Computed values

Q: What does PBEsol give for trigonal Nb3VZn2C2 (space group P3m1, trigonal)?
A: The DOS within ~0.2 eV of EF is 0.457 states/eV per atom, the shear modulus (VRH average) is 98.62 GPa, the Hill-averaged Young's modulus is 248.3 GPa, the elastic stiffness coefficient c11 is 313.7 GPa, the elastic stiffness coefficient c12 is 108.1 GPa and the elastic stiffness coefficient c13 is 115.8 GPa.

Task: estimate the r2SCAN with HSE06 band edges result for the Al vacancy in triclinic Ba3Al4O9 (space group P-1, triclinic) (site 2i at 0.41 0.18 0.81, in the growth that favours it most) (remark: further charges may be stable).
Answer: formation energy with the Fermi level at midgap 3.56 eV

Task: estimate the r2SCAN + SOC result for Cs2KBiF6 (space group Fm-3m).
Answer: r2SCAN-calculated gap including spin-orbit effects 4.47 eV

Task: estimate the HSE06 result for orthorhombic TiNb5NiPt (space group Pmm2, orthorhombic) (+0.75% biaxial strain in the (100) plane).
Answer: calculated Eg 0.00 eV

Task: estimate the r²SCAN result for tetragonal YMnIrSi2 (space group I-4m2, tetragonal).
Answer: Y 4d partial density of states at the Fermi level per eV per Y atom 0.37, Mn 3d partial density of states at the Fermi level per eV per Mn atom 0.40, Ir 5d partial density of states at the Fermi level per eV per Ir atom 0.32 and Si 3p partial density of states at the Fermi level per eV per Si atom 0.15

Task: estimate the r²SCAN result for monoclinic VO(SeO3) (space group P21/c, monoclinic).
Answer: magnetic moment 0.00 Bohr magnetons per atom

Q: What does LDA give for a two-dimensional (2D) nanosheet of rhombohedral NiSe (space group R-3m, rhombohedral) (1 layer)?
A: The cleavage energy is 0.46 J/m^2.

Task: estimate the r2SCAN+rVV10 result for orthorhombic ordered Rb0.5Li0.5PuSe2 (space group Cmcm, orthorhombic).
Answer: nearest-neighbour bond length d(Li–Se) 2.49 Å, nearest-neighbour bond length d(Pu–Se) 2.91 Å and nearest-neighbour bond length d(Rb–Se) 3.38 Å

Q: What does r²SCAN give for tetragonal La2Pt4AuSi3 (space group P-4m2, tetragonal)?
A: The ε2^inter(3 eV) is 10 and the ε2^inter(5 eV) is 8.0.

Q: What does HSE06 give for triclinic ordered ZnSn0.75Ge0.25N2 (space group P1, triclinic)?
A: The length of lattice vector a is 5.390 Å, the b lattice parameter is 5.749 Å, the c-axis lattice parameter is 6.670 Å, the mass density is 6.446 g cm⁻³, the mean nearest-neighbor separation is 1.987 Å and the minimum distance from Ge to its nearest neighbors is 1.869 Å.

Task: estimate the r2SCAN+rVV10 result for monoclinic KHC2O4 (space group P21/c, monoclinic).
Answer: nearest-neighbour bond length d(H–O) 1.05 Å, nearest-neighbour bond length d(C–O) 1.22 Å and nearest-neighbour bond length d(K–O) 2.70 Å

Q: What does r²SCAN give for SrLaSn6 (space group P4/mmm)?
A: The elastic modulus c11 is 81.4 GPa, the elastic modulus c12 is 38.7 GPa, the elastic modulus c13 is 37.8 GPa, the elastic modulus c33 is 78.3 GPa, the elastic modulus c44 is 32.3 GPa and the elastic modulus c66 is 35.8 GPa.

Q: What does r2SCAN+D4 give for NaCl-type LiI?
A: The G_iso is 14.5 GPa, the orientation-averaged Young's modulus is 35.6 GPa, the Poisson's ratio (polycrystalline average) is 0.227, the elastic stiffness coefficient c11 is 38.2 GPa, the elastic stiffness coefficient c12 is 13.5 GPa and the elastic stiffness coefficient c13 is 13.5 GPa.
In the lab, it shows a shear modulus of 10.89 GPa (rock salt, single crystal, 295 K, Hill average of single-crystal constants, ultrasonic pulse), a Young's modulus of 27.45 GPa (NaCl structure, polycrystal, 298 K, Voigt-Reuss-Hill average of single-crystal constants, from single-crystal elastic constants), a Poisson's ratio of 0.264 (single crystal, 300 K), a C11 of 28.5 GPa (single crystal, 298 K) and a C12 of 14 GPa (300 K).

Q: What does r²SCAN give for hexagonal LaNiZn (space group P-62m, hexagonal)?
A: The 3d-projected electron count per Zn site in the occupied bands is 10 and the barycentre of the filled part of the Zn 3d band referenced to the Fermi energy is -7.20 eV.

Task: estimate the r²SCAN result for V7Rh (space group Im-3m).
Answer: magnetic moment 0.00 Bohr magnetons per atom

Q: What does PBEsol give for cubic Sr2MgSO6 (space group Fm-3m, cubic) (remark: doubtful)?
A: The directional harmonic mean hole mass ⟨1/mh*⟩⁻¹ is 1.138 mₑ.

Task: estimate the HSE06 result for orthorhombic Fe4O5 (space group Cmcm, orthorhombic) (remark: not the ground state; doubtful: the result may owe much to the strain of another method's geometry).
Answer: largest local magnetic moment (spin contribution) 3.865 μB

Q: What does r2SCAN+rVV10 give for triclinic C10H8FeN4O2 (space group P-1, triclinic)?
A: The hull distance is 350 meV per atom, the E_coh is 5.06 eV per atom and the mass density is 1.77 g cm⁻³.

Task: estimate the r²SCAN result for monoclinic MgPd8In2 (space group C2/m, monoclinic).
Answer: Drude plasma frequency 4.51 eV, vF,rms 5.87 ×10⁵ m/s, figure of merit ρ0λ 15.4 ×10⁻¹⁶ Ω m², lowest plasma frequency ωp 4.12 eV, maximum plasma energy ħω_p 5.03 eV and ρλ product along the best axis 13.1 ×10⁻¹⁶ Ω m²

Task: estimate the LDA (VWN) result for cubic Zr4GaN3 (space group Pm-3m, cubic).
Answer: calculated Eg 0.00 eV

Task: estimate the r2SCAN+rVV10 result for Cs2S (space group Pnma).
Answer: phonon cutoff frequency 214 cm-1, highest Γ-point LO phonon wavenumber 214 cm-1, average phonon frequency ⟨ω⟩ 85 cm-1, Debye temperature from the mean phonon frequency 163 K, width of the widest forbidden frequency range between phonon bands 36 cm-1 and zero-point energy (ZPE) 15.8 meV per atom

Task: estimate the r2SCAN+rVV10 and r2SCAN result for chalcostibite-type CuSbSe2.
Answer: average longitudinal optical (LO) phonon energy 15 meV

Task: estimate the r²SCAN result for NaErO2 (space group R-3m) (at 300 K).
Answer: median MFP of heat-carrying phonons 33 nm, median vg of heat-carrying phonons 3.1 km s⁻¹ and median phonon lifetime (heat-carrying modes) 9.4 ps

Task: estimate the r²SCAN result for Al substituting for In (site 3 of 3) in tetragonal ordered In0.875Ga0.125As (space group I-4m2, tetragonal) (1 in 14).
Answer: calculated width of the largest electronic gap close to EF 0.256 eV and calculated HOMO-LUMO gap 0.256 eV

Q: What does r2SCAN+rVV10 give for monoclinic C11H14ClNO2 (space group P21, monoclinic)?
A: The hole effective mass along the b axis is 1.9 mₑ and the mh* along [101] is 28 mₑ.

Task: estimate the r²SCAN result for rhombohedral ordered In1.5Al0.5O3 (space group R-3, rhombohedral).
Answer: phonon contribution to the Helmholtz free energy (T = 50 K) 68 meV per atom, phonon contribution to the Helmholtz free energy (T = 100 K) 66 meV per atom, phonon contribution to the Helmholtz free energy (T = 200 K) 59 meV per atom, phonon contribution to the Helmholtz free energy (T = 298 K) 44 meV per atom, phonon contribution to the Helmholtz free energy (T = 600 K) -38 meV per atom and phonon contribution to the Helmholtz free energy (T = 1000 K) -202 meV per atom

Q: What does r2SCAN with HSE06 band edges give for F substituting for O in double perovskite Ca3WO6 (site 4e at 0.26 0.73 0.43) (remark: further charges may be stable)?
A: The (0/+) CTL above the VBM is 3.87 eV and the (0/+) CTL below the CBM is 0.81 eV.

Q: What does r2SCAN+D3(BJ)-ATM give for Ba substituting for Rb in tetragonal ordered Rb0.5Na0.5MgP (space group P4mm, tetragonal) (1 in 8) (remark: doubtful)?
A: The total spin moment per cell is 0.499 μB and the largest local magnetic moment (spin contribution) is 0.054 μB.

Q: What does r2SCAN+rVV10 give for monoclinic Ba2CuAs2 (space group C2/m, monoclinic)?
A: The incompressibility is 50 GPa.

Q: What does HSE06 give for trigonal CdNi2Cl6 (space group P-31m, trigonal)?
A: The calculated Eg is 4.49 eV.

Task: estimate the HSE06 result for monoclinic Ba2CaPaO6 (space group P21/c, monoclinic).
Answer: calculated Eg^dir 0.20 eV

Q: What does r2SCAN with HSE06 band edges give for interstitial Si in chalcopyrite CdSiAs2 (space group I-42d)?
A: The ZPL energy for hole capture by the 0 charge state is 0.73 eV, the Franck–Condon shift for hole capture at charge 0 is 0.20 eV, the mean energy of the phonons coupled to hole capture by a centre of charge 0 is 20 meV, the lower limit of the Huang-Rhys parameter for hole capture at q = 0 is 9.9, the classical hole capture barrier (q = 0) is 0.35 eV and the peak emission energy Eem for hole capture at charge 0 (if radiative) is 0.53 eV.